DFT results

[PBEsol] rhombohedral Sb (R-3m), +2% biaxial strain in the (10-10) plane: lattice constant c = 11.29 Å, density = 6.618 g/cm³, mean distance to the nearest neighbour = 2.910 Å, shortest distance from Sb to its first shell of neighbours = 2.910 Å, longest distance from Sb to its first shell of neighbours = 3.361 Å, strain normal to the (10-10) plane = -1.497 %; vs observed: unstrained Sb (A7, R-3m): a = 4.301, c = 11.222 Å; unstrained Sb (alpha (grey), rhombohedral, R-3m): density 6.68 g/cm³ (298 K)
[PBEsol] tetragonal AlB3N4 (P-4m2), ε_biax = -0.75% in the (100) plane: lattice constant c = 7.718 Å, density = 3.514 g/cm³, mean distance to the nearest neighbour = 1.615 Å, shortest distance from Al to its first shell of neighbours = 1.811 Å, longest distance from Al to its first shell of neighbours = 1.816 Å, strain normal to the (100) plane = 0.224 %
[PBE] 8H-ZnS (P63mc), -0.5% biaxial strain in the (10-10) plane: lattice constant c = 25.01 Å, density = 4.044 g/cm³, mean distance to the nearest neighbour = 2.349 Å, shortest distance from S to its first shell of neighbours = 2.348 Å, longest distance from S to its first shell of neighbours = 2.355 Å, strain normal to the (10-10) plane = 0.395 %; vs observed: unstrained ZnS (8H, P63mc): a = 3.82, c = 24.96 Å; unstrained ZnS (α, hexagonal, P63mc): density 3.98 g/cm³
[rev-vdW-DF2] BN (P-6m2), -4.5% biaxial strain in the (0001) plane (remark: doubtful): lattice constant c = 6.501 Å; vs observed: unstrained BN (α-BN, graphite type, P-6m2): a = 2.504, c = 6.674 Å
[PBEsol] tetragonal lead(II) titanate (P4mm), ε_biax = +1.6% in the (001) plane (remark: doubtful): lattice constant c = 4.085 Å, longest distance from Pb to its first shell of neighbours = 2.808 Å, strain normal to the (001) plane = -4.075 %; vs observed: unstrained PbTiO3 (tetragonal perovskite, P4mm): a = 3.89, c = 4.13 Å (300 K, diffraction)